Simulation summary

crystal & space group & case & functional & remark & result & measured \\
\hline
RbSb$_{2}$Se$_{4}$ & P$\bar{1}$ & - & HSE06 & - & theoretical widest band gap in the vicinity of the Fermi level 1.737 eV; theoretical E$_{LUMO}$ − E$_{HOMO}$ 1.737 eV & - \\
CrFe2Pt9 & P4/mmm & - & r2SCAN+SOC & - & anisotropy constant K 3.19 MJ/m³; anisotropy energy E$_{ani}$ 1.2 meV per magnetic atom & - \\
Sn(100) on HfSiO4(101) (zircon structure) & - & - & r2SCAN+rVV10 with HSE06 band edges & - & n-type Schottky barrier 3.65 eV & - \\
Y4GaSbN & Cmcm & - & r2SCAN & - & theoretical energy gap 0.00 eV & - \\
BaAgSeF & P4/nmm & - & HSE06 & - & magnetization M 0.00 μB per atom & - \\
ZnSe & - & - & vdW-DF2 & - & rigidity modulus μ of the isotropic aggregate 23.5 GPa; isotropic modulus of elasticity E 60.4 GPa; orientation-averaged Poisson's ratio 0.283; elastic stiffness constant C$_{11}$ 66.5 GPa; elastic stiffness constant C$_{12}$ 36.4 GPa; elastic stiffness constant C$_{13}$ 36.4 GPa & shear modulus 29.1 GPa, Young's modulus 67 GPa (zincblende), Poisson's ratio 0.29, C11 81 GPa (298 K), C12 48.8 GPa (cubic ZnS structure) \\
Mg$_{2}$TiGeSe$_{6}$ & R3 & - & HSE06 & - & V/N 22.4 Å³ per atom & - \\
ZnTlSb & Pnma & - & r2SCAN shifted to the HSE06 gap+SOC & - & static refractive index n(0) 6.23; clamped-ion dielectric permittivity ε(∞) 38.8; optical constant n at 589 nm 5.78; double refraction at long wavelengths 1.111; Δn at 589 nm 0.988; direct-transition absorption onset at α = 1 × 10⁴ cm⁻¹ 0.51 eV & - \\
Ca$_{2}$Cu & Pnma & - & r2SCAN & - & energy of the highest-frequency phonon mode 24 meV & - \\
Ca3Ag2Sn2As4 & P-3m1 & on the lattice of Ca3Ag2Sn2P4 & HSE06 & - & DOS within ~0.4 eV of E$_{F}$ 0.124 states/eV per atom & - \\
Ca$_{2}$Ni$_{4}$As$_{3}$P & P$\bar{4}$m2 & - & r2SCAN & - & ρλ along the worst axis 21.2 ×10⁻¹⁶ Ω m² & - \\
hexagonal ScAl$_{3}$C$_{3}$ (10$\bar{1}$4)/orthorhombic TiP$_{2}$S$_{6}$ (110) stack & - & - & r2SCAN+rVV10 & - & work of separation (WoS) 1.53 J m-2; shortest nearest-neighbor distance across the interface 1.76 angstrom; interface dipole (ID) -0.785 eV & - \\
Sn$_{2}$WO$_{7}$ & P$\bar{1}$ & - & r2SCAN+rVV10 & - & calculated density 7.52 g cm⁻³; energy above the convex hull of competing phases 32 meV atom⁻¹; cohesive energy 5.60 eV per atom & - \\
NiAgSn$_{8}$ & C222 & - & HISS & - & V/N 23.8 Å³ per atom & - \\
Sr$_{2}$Au$_{3}$ZnGe$_{4}$ & P$\bar{4}$m2 & - & r2SCAN & - & modulus of elasticity in shear 24.6 GPa; E 66.7 GPa; Poisson coefficient 0.36; calculated density 8.80 g cm⁻³; bulk modulus under hydrostatic loading 77.1 GPa; universal anisotropy index A^U 0.21 & - \\
Li$_{2}$Ba$_{2}$SbAs & P$\bar{6}$m2 & lithium monovacancy ($\mathrm{V_{Li}}$), Wyckoff position 1a (0, 0, 0) & r2SCAN+rVV10 with HSE06 band edges & further charges may be stable & unpaired electron number in the q = 0 state 1; unpaired electron number in the q = -1 state 0.00 & - \\